compound; space group; case; theory; remark; result; measured
zinc-blende ZnSe; F-43m; -2% biaxial strain in the (001) plane; DFT (PBEsol); -; "modulus of rigidity (Hill average) 28.43 GPa; E_VRH 75.22 GPa; energy difference ΔE with respect to the unstrained lattice 5.157 meV atom⁻¹; average in-plane normal stress (+ tensile, − compressive) -1.732 GPa; Poisson's ratio from the Hill-averaged bulk and shear moduli 0.323"; unstrained ZnSe (F-43m): shear modulus = 29.1 GPa, Young's modulus = 69.6 GPa, Poisson's ratio = 0.306 (polycrystal, ultrasonic pulse-echo overlap)
Ti2TaC2N; P-3m1, no. 164; -; r2SCAN meta-GGA; -; "frequency of the lowest Γ-point optical mode (negative values denote imaginary frequencies) 146.0 cm^-1; e-ph resistivity at 300 K (I ∥ ab) 16.88 micro-ohm cm; phonon-induced electrical resistivity in the c direction at 300 K 20.44 micro-ohm cm; electron-phonon coupling strength λ 0.591; electronic mean free path at T = 300 K 5.202 nm"; -
PbAgSeI; P3m1, no. 156; -; r2SCAN meta-GGA; -; "volumetric mass density 6.72 g/cc; signed distance to the hull of all other phases (positive above) 47 meV atom⁻¹; cohesive energy per atom 2.82 eV atom⁻¹"; -
Ti4CN3; Pm-3m, no. 221; -; LAK; -; volume 9.9 Å3/atom; -
AlB2-type HfB2; -; -; r2SCAN meta-GGA; -; heat of formation -1.07 eV atom⁻¹; formation enthalpy = -80 kcal/mol (298 K)
α-BeSO4; -; -2% isotropic strain within the (001) plane; DFT-LDA; -; calculated direct band gap 7.428 eV; -
Ni2PrSb2; P4/nmm, no. 129; -; r2SCAN meta-GGA; -; heat of formation -0.69 eV atom⁻¹; -
C; Fd-3m, no. 227; P = 10 GPa; non-SCC DFTB (tight binding); -; calculated direct band gap 7.919 eV; C (diamond, Fd-3m) at ambient pressure: smallest direct gap = 7.3 eV
Cu4BaKAs4; Cmmm, no. 65; -; r²SCAN+rVV10; -; "photon-energy span of the hyperbolic band 0.00 eV; metric chroma (C*) 1; CIE 1976 lightness (L*) 74; a* (+ red, − green) 0.00; b* -1; minimum principal-axis plasma energy ħω_p,min 3.15 eV"; -
CuBaSb2; I4/mmm, no. 139; -; DFT (PBE); -; "volumetric mass density 6.29 g/cc; signed distance to the hull of all other phases (positive above) 52 meV atom⁻¹; cohesive energy per atom 3.22 eV atom⁻¹; DOS at E_F 0.58 per eV per atom"; -
V2Ta6O11; P-3m1, no. 164; -; DFT (PBE); -; net magnetization 0.00 μ_B/atom; -
Na2Te; Fm-3m, no. 225; -1.6% isotropic strain within the (001) plane; DFT (PBE); -; "orientationally averaged effective hole mass (harmonic average) 0.643 m_e; energy difference ΔE with respect to the unstrained lattice 1.935 meV atom⁻¹; average in-plane normal stress (+ tensile, − compressive) -0.594 GPa"; -
Mo2MnO4; R-3m, no. 166; -; r²SCAN+U; the magnetic order is undecided; "largest site-resolved magnetic moment 4.06 Bohr magnetons; saturation magnetisation μ_0M_s 0.27 T; energetic preference for ferromagnetism over the lowest-lying alternative ordering -135.3 meV per magnetic atom"; -
HfSiC2; P3m1, no. 156; uniaxial ε_[1-100] = -2.4%, ε_⊥ = 0; DFT (PBE); -; "orientationally averaged effective hole mass (harmonic average) 0.652 m_e; energy difference ΔE with respect to the unstrained lattice 6.872 meV atom⁻¹; uniaxial tensile stress (negative in compression) -6.912 GPa"; -
In2MgSe4; P2_1/m, no. 11; -; r²SCAN+rVV10; -; net magnetization 0.00 μ_B/atom; -
ordered K0.75Na0.25Cl; Pm-3m, no. 221; -; r2SCAN meta-GGA; -; volume 29.3 Å3/atom; -
LiNH3Cl; Cmc2_1, no. 36; -; the Bethe-Salpeter equation for an X-ray absorption spectrum (on r²SCAN's bands); -; Li K-edge XANES first-peak cross section (BSE) 12.76 Mb; -
Ga2BAs2Sb; I-4m2, no. 119; -; DFT-LDA; doubtful; DOS within ~0.2 eV of E_F 0.052 states/eV per atom; -
Nb2LiSe4; Pnnm, no. 58; -; r²SCAN+D4; -; volume 20.3 Å3/atom; -
PdY2La; Pnma, no. 62; -; DFT (PBE); -; "volumetric mass density 5.96 g/cc; signed distance to the hull of all other phases (positive above) 17 meV atom⁻¹; cohesive energy per atom 4.53 eV atom⁻¹; DOS at E_F 1.21 per eV per atom"; -
solid solution of 20 mol% GaAs in GaP, Be-doped at a level of 10^19.2 cm⁻³, grown under hydrogen (10^−1.5 bar, 1000 °C, anion share 0) and thermally annealed at 375 °C; -; -; VASP (PBEsol with hybrid band edges); -; "log₁₀(p/cm⁻³) 19.10; log10(compensating charge concentration [cm^-3]) 18.18; decimal logarithm of the solubility in atoms per cubic centimetre 19.62; dopant chemical potential relative to saturation -0.105 eV"; -
Tl2SiS3; P-1, no. 2; -; DFT (PBE); -; calculated smallest direct band-gap energy E_g,dir 2.60 eV; -
YNi2B2C; I4/mmm; -; r2SCAN meta-GGA; -; "volumetric mass density 6.18 g/cc; cohesive energy per atom 6.13 eV atom⁻¹; DOS at E_F 0.55 per eV per atom"; -
LaKSiS4; P2_1, no. 4; -; HSE06 hybrid DFT; -; calculated smallest direct band-gap energy E_g,dir 3.81 eV; -
K3AlF6; Fm-3m; -; HSE06, on the structure from r²SCAN, of the electrons alone; -; "HSE06 refractive index 1.368; Δn (HSE06) 0.000"; K3AlF6 (I41/a): refractive index = 1.377 (at 589 nm)
face-centered cubic Ir; -; -; DFT (PBE); -; "DOS within ~0.2 eV of E_F 0.961 states/eV per atom; mean Fermi speed 7.580 10⁵ m/s; direction-averaged ω_p 10.38 eV; product of resistivity and electron mean free path, averaged over directions 3.746 10⁻¹⁶ Ω m²"; Ir (Fm-3m): product of resistivity and mean free path = 3.8 10⁻¹⁶ Ω m² (film, 295 K, by Fuchs' model, Fuchs-Sondheimer fit of resistivity against thickness)
Bi3O4Br; P4/mmm, no. 123; -; r²SCAN+rVV10; -; bulk modulus K 74 GPa; -
NbCl5; I4/m, no. 87; -; r²SCAN+D3(BJ); doubtful; orientationally averaged effective hole mass (harmonic average) 3.640 m_e; -
hcp Os; -; -; DFT-LDA; -; frequency of the lowest Γ-point optical mode (negative values denote imaginary frequencies) 170.7 cm^-1; -
CdSc3C; Pm-3m, no. 221; -; DFT (PBEsol); -; "volumetric mass density 4.69 g/cc; DOS at E_F 1.19 per eV per atom"; -
Ba3Ge2O4Te3; R3m, no. 160; -; r2SCAN meta-GGA; -; heat of formation -2.02 eV atom⁻¹; -
Al2Ti; P4/mmm, no. 123; -; r2SCAN meta-GGA; -; net magnetization 0.02 μ_B/atom; -